Simulation summary

Calculations on TlAg₃TiSe₄ in P4̄3m with r2SCAN+rVV10 yield a calculated minimum direct band gap with spin-orbit coupling of 1.91 eV.
With r2SCAN shifted to the HSE06 gap, we obtain for LiScAs₂O₇ in C2 a static index of refraction (electronic only) of 1.75, an ion-clamped dielectric constant of 3.07, a n(589 nm) of 1.78, a Δn (long-wavelength limit) of 0.038, a 589 nm birefringence of 0.039 and an Abbe number of 49.
With r2SCAN meta-GGA, we obtain for strontium hafnate (SrHfO₃) in R3̄ a bulk modulus under hydrostatic loading of 123 GPa.
In the lab, Mo5Si3 (I4/mcm) shows a bulk modulus of 242 GPa (single crystal, average of single-crystal elastic constants). With r2SCAN+rVV10, we obtain for tetragonal Mo5Si3 in I4/mcm an incompressibility of 261 GPa.
With anisotropic Eliashberg theory in r2SCAN, we obtain for Li₂MgB₄ in R3̄m (spin-orbit: if heavy) an anisotropic Migdal–Eliashberg critical temperature Tc (r²SCAN, SOC-corrected where applicable) of 32.8 K.
Calculations on SrMgZn₂Ge₂(112̄0) surface in P3̄m1 (10.7 Å film) with r2SCAN meta-GGA yield a work function of 3.60 eV.
Calculations on InAlO₃ in P6₃/mmc with HSE06 hybrid DFT yield a calculated smallest direct gap of 4.44 eV, a calculated density of 5.83 g/cm3 and an energy relative to competing phases of 36 meV atom⁻¹.
With r2SCANh, we obtain for CsKS in F4̄3m a calculated minimum direct band gap of 3.395 eV.